r²SCAN predicts that Ca2ZnSnO5 (space group Cmc2_1, No. 36) (T = 300 K) has a cubic forces at classical thermal displacements percent of harmonic of 17, a four phonon percent of heat carrying phonons scattering of 6 and a tunnelling percent of conductivity of 10.
SevenNet-0 (machine-learned potential) predicts that ordered InAs0.8Sb0.2 (space group R3m, No. 160) has a lowest optical phonon at the zone centre (negative if imaginary) of 26.05 cm⁻¹.
r2SCAN, intrinsic part, bands filled at 300 K predicts that AgSb2As (space group P4mm, No. 99) has a spin Hall conductivity in r2SCAN with the spin along its own flow of 408 ħ/e S/cm and a spin Hall conductivity in r2SCAN of 435 ħ/e S/cm.
HSE06 predicts that lithium peroxide (space group Pnnm, No. 58) has a calculated least direct gap of 5.78 eV. In the lab, Li2O2 (P63/mmc) shows an optical gap of 3.0 eV (powder, 295 K, UV/Vis diffuse reflectance).